Simulation summary

Compound & Space group & Case & Method & Remark & Result & expt. \\
\hline
Hf$_{3}$O$_{3}$N$_{2}$ & Cmcm & - & r²SCAN & - & elastic constant C$_{11}$ 340 GPa; elastic constant C$_{12}$ 151 GPa; elastic constant C$_{13}$ 133 GPa; elastic constant C$_{22}$ 332 GPa; elastic constant C$_{23}$ 91.8 GPa; elastic constant C$_{33}$ 331 GPa & - \\
Sr$_{2}$Mn$_{3}$Sb$_{2}$O$_{2}$ & I4/mmm & - & r²SCAN & - & magnetic moment per atom 0.00 μB/atom & - \\
LiPd$_{2}$Be$_{15}$ & P3m1 & - & phonons alone in r2SCAN, at 300 K & - & r2SCAN electron mean free path at room temperature, including any spin-orbit correction 18.0 nm; phonon contribution to the electrical resistivity at room temperature 15.24 uOhm cm & - \\
LaAsS$_{3}$(010) surface & Pna2$_{1}$ & S-terminated, with 2 S beneath & r²SCAN & - & γ$_{surf}$ 0.56 J/m^2 & - \\
Fe3Pt2Pd3 & P-4m2 & +1.5% biaxial strain in the (001) plane & r²SCAN & - & calculated band gap 0.00 eV & - \\
K$_{2}$ThS$_{3}$ & C2/m & temperature: 300, mass of: Th, mass: 91.2 & Boltzmann equation in r2SCAN, with Th's mass set to 91.2 & - & Tr(κ$_{ph}$)/3 at room temperature from the phonon Boltzmann equation at the r2SCAN level, with one atomic species assigned a different mass 2.21 W/(m K); lattice thermal conductivity along the most conductive direction at room temperature (BTE, r2SCAN, atomic mass of one element changed) 2.73 W/(m K); κ$_{lat}$ along the lowest-conductivity axis (T = 300 K, BTE, r²SCAN, mass of one atomic species changed) 1.69 W/(m K); lattice thermal conductivity anisotropy κ$_{max}$/κ$_{min}$ at room temperature with one element's mass changed (BTE, r2SCAN) 1.62; mean phonon thermal conductivity of the isotopically pure crystal at room temperature from the Boltzmann transport equation in r2SCAN, with the mass of one element altered 2.22 W/(m K); mean fractional linewidth ⟨Γ/ω⟩ at room temperature from the phonon BTE (r2SCAN, one element assigned a different mass) 1.90 % & - \\
hcp rhodium metal & - & - & PET-OMAD-S (machine-learned potential) & - & mean atomic volume 13.5 A^3/atom & Rh (Fm-3m): volume = 13.75 Å³/atom (diffraction) \\
Sr$_{6}$YFe(BO$_{3}$)$_{6}$ & R$\bar{3}$ & neutral B vacancy defect ($\mathrm{v_{B}}$), B-rich & r2SCAN+U & - & variation of the total magnetic moment -1 μB & - \\
Zr$_{6}$CrSi$_{2}$ & P$\bar{6}$2m & - & r2SCAN+SOC & - & Cr orbital magnetic moment (spin quantization axis along c) -0.030 μB; Cr orbital magnetic moment (spin quantization axis along [210]) -0.034 μB & - \\
MgGaAlTe3Se & P1 & holes & HSE06+SOC & - & Seebeck coefficient at room temperature and a carrier concentration of 1e+18 cm⁻³ 479 uV/K; Seebeck coefficient at room temperature and a carrier concentration of 1e+19 cm⁻³ 289 uV/K; Seebeck coefficient at room temperature and a carrier concentration of 1e+20 cm⁻³ 144 uV/K; Seebeck coefficient at room temperature and a carrier concentration of 1e+21 cm⁻³ 65 uV/K & - \\
Co$_{3}$TeO$_{8}$ & P6$_{3}$mc & - & r2SCAN+U & - & slope of E$_{g}$ versus pressure -21.6 meV/GPa; calculated derivative of the band gap with respect to ln V 3.24 eV; calculated change in the smallest direct energy gap per unit volumetric strain 0.64 eV; slope of ln(magnetic moment) vs. ln(volume) 2.06; bulk modulus 150 GPa & - \\
ordered Mg$_{0.4}$Cd$_{0.6}$S$_{0.6}$Te$_{0.4}$ & R3m & +0.8% uniaxial strain along [11-20] & PBEsol & - & energy difference ΔE with respect to the unstrained lattice 0.244 meV per atom; σ (uniaxial, tension positive) 0.353 GPa & - \\
cubic HoTe(100)/cubic BaZrO$_{3}$(100) & - & - & r2SCAN+rVV10 & this method failed a lab check: work of separation & work per unit area to separate the interface into two free surfaces 0.907 J/m^2 & - \\
In$_{5}$AlN$_{3}$P$_{3}$ & P3m1 & +3.6% shear strain between [0001] and [1-100] & PBEsol & - & wavenumber of the lowest-lying optical phonon at the Brillouin zone centre (negative if imaginary) 32.72 cm-1 & - \\
ordered CaAuAs$_{0.5}$P$_{0.5}$ & P3m1 & +1.8% shear strain between [0001] and [11-20] & PBEsol & - & wavenumber of the lowest-lying optical phonon at the Brillouin zone centre (negative if imaginary) 21.23 cm-1 & - \\
Cu$_{3}$Ga$_{2}$(SeO$_{3}$)$_{6}$ & P2$_{1}$/c & - & r²SCAN & - & magnetic moment per atom 0.00 μB/atom & - \\
Sr$_{2}$Pt$_{3}$Ga$_{4}$Sn & P$\bar{4}$m2 & - & r²SCAN & - & R(450 nm) 51 %; R(550 nm) 65 %; R(633 nm) 63 %; R(650 nm) 61 % & - \\
Na$_{4}$PoS & I4$_{1}$/amd & - & r2SCAN+rVV10 & - & energy above the ground-state hull 35 meV per atom; cohesive energy E$_{c}$ 2.75 eV/atom; crystallographic density D$_{x}$ 3.30 g cm⁻³; energy of formation including the spin-orbit interaction -1.036 eV/atom & - \\
AgMg$_{2}$(PO$_{4}$)$_{2}$ & I4cm & - & HSE06 & - & calculated E$_{g}$ (direct) 2.44 eV & - \\
TaPt$_{5}$ & Cmmm & - & r²SCAN & - & intraband plasma frequency 4.50 eV; root-mean-square Fermi velocity 4.25 ×10⁵ m/s; ρλ 11.4 ×10⁻¹⁶ Ω m²; lowest plasma frequency ω$_{p}$ 3.61 eV; largest principal plasma frequency 4.94 eV; ρλ product along the best axis 9.87 ×10⁻¹⁶ Ω m² & - \\
MnGa2Cl8 & Pc & - & r2SCAN+U+rVV10 & - & opposite-spin valence band edge below the VBM 0.36 eV; opposite-spin conduction band edge above the CBM 0.00 eV & - \\
MnFeB & Pnma & - & r²SCAN & - & slope of ln(magnetic moment) vs. ln(volume) 0.83; bulk modulus 217 GPa & - \\
ZrNi$_{4}$In & F$\bar{4}$3m & In-site Al ($\mathrm{Al_{In}}$), 1 in 4 & mBEEF & - & density of electronic states g(E) within roughly 0.4 eV on either side of the Fermi level 0.775 states/eV per atom & - \\
NaAtO$_{3}$ & Pnma & - & r²SCAN & - & formation energy -0.93 eV/atom & - \\
BiCuTeO6 & Pc & - & r²SCAN & has imaginary modes & largest imaginary phonon frequency -115 cm-1 & - \\
spinel MnV$_{2}$O$_{4}$ & - & - & rev-vdW-DF2 & - & stiffness matrix element C33 226 GPa; stiffness matrix element C44 44.6 GPa; stiffness matrix element C66 44.6 GPa & - \\
Ti$_{2}$TcOs(331) surface & Fm$\bar{3}$m & - & r2SCAN+rVV10 & - & workfunction 4.28 eV & - \\
Ba4InO & Cmcm & (100) surface, ending in Ba4InO over Ba4InO & r2SCAN+rVV10 & - & γ$_{surf}$ 0.53 J/m^2 & - \\
C$_{6}$H$_{10}$ClNO & C2/c & - & r2SCAN+rVV10 & - & main component V$_{zz}$ of the EFG tensor at O -14.0 ×10²¹ V/m²; EFG asymmetry parameter η at the O site 0.46; magnitude of C$_{Q}$(O) 8.69 MHz; highest nuclear quadrupole resonance frequency of oxygen 2.51 MHz; main component V$_{zz}$ of the EFG tensor at N -6.46 ×10²¹ V/m²; EFG asymmetry parameter η at the N site 0.53 & - \\
RhPdP & F-43m & - & PBEsol & - & crystallographic density D$_{x}$ 9.32 g cm⁻³; energy above the convex hull of competing phases 81 meV per atom; density of states at the Fermi level 0.53 per eV per atom & - \\
Ag$_{7}$Pb$_{3}$ & C2/m & - & r²SCAN & - & density of electronic states g(E) within roughly 0.2 eV on either side of the Fermi level 0.318 states/eV per atom & - \\
YCo$_{2}$Si & Cmcm & - & r²SCAN & - & elastic constant C$_{44}$ 67.7 GPa; elastic constant C$_{55}$ 94.0 GPa; elastic constant C$_{66}$ 67.9 GPa & - \\